First-principles data

Calculations on YMn6Al6 (space group Imm2) with r²SCAN yield a density of states at the Fermi energy of 0.48 per eV per atom.
With r²SCAN, we obtain for hexagonal PrRhIn (space group P-62m, #189) a λ at the reflectance dip of 690 nm and a dip reflectance of 47 %.
Calculations on tetragonal ScNi2IrB (space group P4/mmm, #123) with r²SCAN yield an unsigned on-site spin magnetic moment (Ni, w/ SOC) of 0.26 μB.
With r²SCAN, we obtain for a (0001)-oriented hexagonal Ba3Ta6Si4O26 surface (space group P-62m, #189) (outermost layer Ba3O3, subsurface 6 O, from the bulk band edges) a surface electron affinity χ of 0.07 eV.
With r²SCAN, we obtain for tetragonal CaCu2GeS4 (space group I-42m, #121) a NLO coefficient d_powder of 15.7 pm/V, a largest second-harmonic generation d coefficient for all-parallel polarisations of 21.5 pm/V and a Miller's rule coefficient Δ of 0.084 pm/V.
Calculations on monoclinic CoPt5 (space group C2/m, #12) with r²SCAN yield a resistivity–mean free path product along the worst axis of 10.5 ×10⁻¹⁶ Ω m² and a charge-current spin polarization Pj of 9 %.
With HSE, we obtain for cubic BaCa3Te4 (space group Pm-3m, #221) a calculated E_gap of 2.33 eV.
With HSE06 + spin-orbit coupling, we obtain for holes in YSc2N3 (space group P-3m1) a S at carrier concentration 1e+18 cm⁻³ and T = 600 K of 584 uV/K, a S at carrier concentration 1e+19 cm⁻³ and T = 600 K of 388 uV/K, a S at carrier concentration 1e+20 cm⁻³ and T = 600 K of 205 uV/K and a S at carrier concentration 1e+21 cm⁻³ and T = 600 K of 71 uV/K.
With r2SCAN+rVV10, we obtain for MnH3C7O3 (space group P-1) a ΔHf of -0.35 eV/atom.
With r²SCAN, we obtain for tetragonal ScAgIn2 (space group P4/mmm, #123) a K0 of 77 GPa.
With r2SCAN+U, we obtain for sarcopside-type Ni3(PO4)2 (space group P21/c) (remark: without LO-TO splitting) a highest Γ-point phonon frequency of 1135 cm^-1.
With r²SCAN, we obtain for hexagonal Y5AuSn3 (space group P63/mcm, #193) a DOS at the Fermi level (SOC included) of 0.62 per eV per atom.
Calculations on L21 Co2TaGa with r²SCAN yield a spectral reflectance R(λ) at 450 nm of 53 %, a spectral reflectance R(λ) at 550 nm of 56 %, a spectral reflectance R(λ) at 633 nm of 46 % and a spectral reflectance R(λ) at 650 nm of 46 %.
With r²SCAN, we obtain for rhombohedral MgZrO3 (space group R3c, #161) a net magnetic moment μ of 0.00 μB/atom.
Calculations on tetragonal Na2MoF6 (space group P42/mnm, #136) with r2SCAN+U yield a me* of 26.00 m₀.
Calculations on Fe2Al2Si3 (space group I4/mmm) with r²SCAN yield a largest atom-resolved magnetic moment of 0.62 μB, a μ_0M_s of 0.00 T, an abs(P(EF)) of 0.00 % and an energy of the lowest non-ferromagnetic order relative to the ferromagnetic state of -20 meV per magnetic atom.
With EAM (force field), we obtain for Ti4W5 (space group P-3m1) (+2% biaxial strain in the (10-10) plane, other dimensions held) a strain energy of 20.87 meV atom⁻¹ and an average in-plane normal stress (+ tensile, − compressive) of 9.781 GPa.
With revTPSS, we obtain for breithauptite (NiSb) (space group P63/mmc) an average volume per atom of 17.1 Å³ per atom. In the lab, it shows a volume of 17.22 Å³/atom (diffraction).
Calculations on orthorhombic NaLi2AgS2 (space group Ibam, #72) with r²SCAN yield a principal component of the electric field gradient at the sodium site of -0.52 ×10²¹ V/m², a (Vxx − Vyy)/Vzz at the Na site of 0.07, a Na quadrupolar coupling magnitude of 1.31 MHz, a highest Na NQR frequency of 0.654 MHz, a principal component of the electric field gradient at the lithium site of -0.086 ×10²¹ V/m² and a (Vxx − Vyy)/Vzz at the Li site of 0.34.
Calculations on CsLi2F3 (space group I4/mmm) with r²SCAN yield a frequency of the lowest Γ-point optical mode (negative values denote imaginary frequencies) of 104.3 cm^-1, a relative permittivity εr (electronic contribution, averaged over directions) of 2.293, a n_avg (long-wavelength limit, mean over directions) of 1.514 and a birefringence (ne − no) of -0.001.
With r2SCAN+rVV10, we obtain for Ag (111)/1L SnO a Wad (unrelaxed) of 0.815 J/m2, an interface distance d of 2.53 Å, a contact work function of 4.53 eV and a change in vacuum level upon adsorption of the 2D material of -0.957 eV.
Calculations on orthorhombic TiWN2 (space group Pmmn, #59) with OFR2 (remark: doubtful: it includes the strain energy of another functional's geometry) yield a ΔHf of -1.19 eV/atom.
With r2SCAN shifted to the HSE06 gap, we obtain for trigonal LaGaPoO6 (space group P-31c, #163) a RI (long-wavelength limit) of 2.01, an optical dielectric constant of 4.02, a RI at 589 nm of 2.07, a long-wavelength refractive-index anisotropy of 0.055, a 589 nm birefringence of 0.065 and a νd of 21.
Calculations on tetragonal Pt5Ni (space group P4/mmm, #123) with r²SCAN (remark: doubtful) yield a frequency of the lowest Γ-point optical mode (negative values denote imaginary frequencies) of 57.21 cm^-1.